Computed values

Formula & Space group & Case & Functional & Result & lab value \\
\hline
tetragonal InTiSbO6 & P42nm, no. 102 & - & HSE06 hybrid DFT & theoretical least direct gap 3.75 eV; density 6.10 g/cm³; energy above competing phases 33 meV/atom & - \\
ZrN & P63/mmc & - & GGA-PBE & lattice constant a 3.194 Å; lattice constant c 5.495 Å; density 7.199 g/cm³; mean distance to the nearest neighbour 2.299 Å; shortest distance from N to its first shell of neighbours 2.299 Å; longest distance from N to its first shell of neighbours 2.299 Å & ZrN (fcc, Fm-3m): density = 7.32 g/cm³ \\
NaCl-type ScS & - & non-spin-polarized & GGA-PBE & volume 18 Å³ per atom & ScS (Fm-3m): volume = 17.23 Å³/atom (diffraction) \\
GaSb & - & under biaxial strain of -2.4% in the (001) plane & PET-MAD-S 1.6 (machine-learned potential) & volume 28 Å³ per atom & - \\
Li2TiCl4 & Imma & - & r2SCAN meta-GGA & density 2.36 g/cm³; energy above competing phases 13 meV/atom; cohesive energy 3.81 eV/atom & - \\
monoclinic CsCoO2 & C2/c, no. 15 & - & r2SCAN meta-GGA & largest atomic moment 2.56 μB; magnetisation 0.00 T; lead of parallel spins over the best other order -190 meV per magnetic atom & CsCoO2 (Cmce): ordered moment = 2.628 μB (for Co, 300 K, neutron powder diffraction) \\
BiSF & Pnma & - & r²SCAN+rVV10 & theoretical band gap 2.2 eV & - \\
MgMn2P2 & P21/m & - & r²SCAN+rVV10 & volume 18 Å³ per atom & - \\
SrF2 & Pnma & O substituting for F (3-fold site), 1 in 16 & GGA-PBEsol & net spin moment of the cell 1 μB; largest spin moment on one atom 0.709 μB & - \\
CsTl4I5 & Cmmm & - & r²SCAN+rVV10 & formation energy -0.9 eV per atom & - \\
tetragonal LiFeS2 & I-42d, no. 122 & - & GGA-PBE & formation energy -0.8 eV per atom & - \\
hexagonal TiBeC & P-6m2, no. 187 & - & r2SCAN meta-GGA & volume 9 Å³ per atom & - \\